DFT results

trigonal InScMgCl6 in P-31c | r²SCAN+rVV10 | volume 27.6 Å³ per atom
trigonal Hg2MgRb3Cl9 in P-3m1 | r²SCAN+rVV10 | energy above hull 37 meV/atom | cohesive energy 2.89 eV/atom | density 4.04 g/cm³ | formation energy with spin-orbit coupling -1.710 eV/atom
triclinic MnAgTlCl5 in P-1 | r²SCAN+U+rVV10 | field gradient Vzz (Tl) 5.20 ×10²¹ V/m² | field gradient's asymmetry (Tl) 0.32 | field gradient Vzz (Mn) 1.18 ×10²¹ V/m² | field gradient's asymmetry (Mn) 0.44 | quadrupole coupling size (Mn) 9.44 MHz | highest NQR line (Mn) 2.74 MHz
orthorhombic Ga2InN3 in Imm2, P = 2.5 GPa | GFN1-xTB (tight binding) | volume 13.8 Å³ per atom
wurtzite CdS in P63mc, +1% uniaxial strain along [0001] | Stillinger-Weber (force field) | volume 25.0 Å³ per atom; vs lab value: unstrained CdS (P63mc): volume = 25.12 Å³/atom (diffraction)
tetragonal Sn3In in I4/mmm | DFT-r2SCAN | shear modulus 8.7 GPa | Young's modulus 24.7 GPa | Poisson ratio 0.42 | density 7.23 g/cm³ | hydrostatic bulk modulus 48.0 GPa | universal anisotropy index 1.5
tetragonal KHI2 in I4/mcm | DFT (LDA) (remark: without LO-TO splitting) | highest zone-center phonon 1077 cm⁻¹
hexagonal BiCa in P6_3/mmc | r²SCAN+rVV10 | width of hyperbolic range 1.48 eV | mean interband ε2 from 800 to 2500 nm 0.11
BiSnTe in P-3m1 | DFT-r2SCAN | volume 32.9 Å³ per atom
orthorhombic In2IrCa in Pnma | DFT-r2SCAN | volume 22.4 Å³ per atom
Na2CoCl2F2 in C2/m | r²SCAN+U | magnetisation 0.29 T
cubic Cd4TeSe3 in P-43m, H at an interstitial site, growth conditions giving the lowest defect formation energy | r²SCAN+rVV10 with HSE06 band edges | formation energy with Fermi level at valence band top (charge +1) 0.66 eV | formation energy with Fermi level at valence band top (charge -1) 3.16 eV
orthorhombic AuK2P in Cmcm, substitutional Ba impurity at the K site, growth conditions giving the lowest defect formation energy | r²SCAN+rVV10 with HSE06 band edges | formation energy with Fermi level at valence band top (charge +1) -0.54 eV | formation energy with Fermi level at valence band top (charge 0) 0.92 eV
Y8Sn5Bi in I-4 | BLYP | density of states within about 0.4 eV of the Fermi level 0.699 states/eV per atom
orthorhombic GaCu3Ba in Imma | DFT-r2SCAN | states at the Fermi level per eV per atom of its element (Ba 5d) 0.56 | states at the Fermi level per eV per atom of its element (Cu 3d) 0.093 | states at the Fermi level per eV per atom of its element (Ga 4s) 0.041 | states at the Fermi level per eV per atom of its element (Ga 4p) 0.60
hexagonal CeBr3 in P6_3/m | r²SCAN+U shifted to the HSE06 gap | refractive index at long wavelengths 1.91 | electronic permittivity 3.65 | refractive index at 589 nm 1.95 | birefringence at long wavelengths 0.054 | birefringence at 589 nm 0.058 | Abbe number 37; vs lab value: refractive index = 1.9 (at 370 nm, at emission peak wavelength)
B2 YbZn in Pm-3m | DFT-r2SCAN | phonon energy below which half of the resistivity at 77 K lies 11 meV
tetragonal AuAgO2 in I4_122 | DFT-r2SCAN | colour CIELAB (L*) 50 | colour CIELAB (a*) 12 | colour CIELAB (b*) -3 | colour CIELAB (C*) 12
triclinic Mg7CaSi8O24 in P1 | DFT-r2SCAN | mean Bader charge (Ca) 1.61 e | mean Bader charge (Mg) 1.77 e | mean Bader charge (Si) 3.32 e | mean Bader charge (O) -1.69 e
tetragonal GaInCu2S4 in I-4, H at an interstitial site, growth conditions giving the lowest defect formation energy | r²SCAN with HSE06 band edges | formation energy with Fermi level in mid gap 1.70 eV
wurtz-kesterite SnCdAg2S4, substitutional N impurity at the S site, position 2a, x/a = 0.86, y/b = 0.18, z/c = 0.5 | DD-RSH-CAM | transition level above valence band (0/-1) 1.13 eV | transition level below conduction band (0/-1) 0.94 eV
RbGdZnSe3 in Cmcm | r²SCAN+rVV10 shifted to the HSE06 gap | refractive index at long wavelengths 2.32 | electronic permittivity 5.36 | refractive index at 589 nm 2.46 | birefringence at long wavelengths 0.127 | birefringence at 589 nm 0.163 | Abbe number 12
monoclinic Ba(IO3)2·H2O in C2/c | B3LYP | lattice constant a 13.707 Å | lattice constant b 8.312 Å | lattice constant c 9.051 Å | cell angle β 131.26 degrees; vs lab value: b = 7.981 Å (single crystal, 295 K, single-crystal X-ray diffraction, on the paper's own axes)
cubic ScB12, Si as a dilute alloying solute | DFT-r2SCAN (remark: it replaces B) | heat of solution at saturation 1.51 eV | change of volume 8.1 Å³ per solute atom | strongest binding with a neighbouring vacancy 1.94 eV